Experiment gives Tb3Cu4Sn4 (Immm, 22 atoms per cell, powder diffraction) a unit cell volume of 451.2 Å³.

Experiments find that La(GeRu)2 (I4/mmm, Z = 2, polycrystal, X-ray diffraction) has a unit cell volume of 188.5 Å³.

Experiment gives SrZn11 (I41/amd, 48 atoms per cell, 298 K, diffraction) a unit cell volume of 797.1 Å³.

Experiment gives Mg4Ir7As6 (Im-3m, 34 atoms per cell, X-ray diffraction) a unit cell volume of 527.9 Å³.

Experiments find that C4H8O2N2S (P-1, 34 atoms per cell, 173 K, diffraction) has a unit cell volume of 327.7 Å³.

Experiment gives UPClO4 (Cmcm, Z = 4, single crystal, crystal structure determination) a unit cell volume of 428.5 Å³.

Experiments find that SiO2 (SSZ-24 (AFI zeolite), P6/mcc, Z = 24, all-silica, calcined (template removed), neutron diffraction) has a unit cell volume of 1339 Å³.

Experiments find that TiC (Fm-3m, Z = 4, polycrystal, neutron irradiated, 10^20 n/cm2, X-ray diffraction) has a unit cell volume of 80.94 Å³.

Experiment gives Th2Zn17 (Th2Zn17 type, R-3m, hexagonal axes, 57 atoms per cell) a unit cell volume of 932.1 Å³.

Experiment gives CuBr (sphalerite, F-43m, Z = 4, shock-synthesized, metastable contracted cell) a unit cell volume of 179.7 Å³.

Experiments find that GaCuTe2 (I-42d, Z = 4, polycrystal, 99% dense, powder XRD) has a unit cell volume of 432.2 Å³.

Experiments find that KSmP2S7 (P21/c, Z = 4, diffraction) has a unit cell volume of 1058 Å³.

Experiments find that ErP (Fm-3m, 8 atoms per cell) has a unit cell volume of 175.1 Å³.

Experiment gives MoBe2 (C14, P63/mmc, 12 atoms per cell) a unit cell volume of 123.9 Å³.

Experiments find that CrH6SO7 (Cc, Z = 4, diffraction) has a unit cell volume of 560.3 Å³.

Experiments find that KBi2 (Fd-3m, 24 atoms per cell) has a unit cell volume of 863.4 Å³.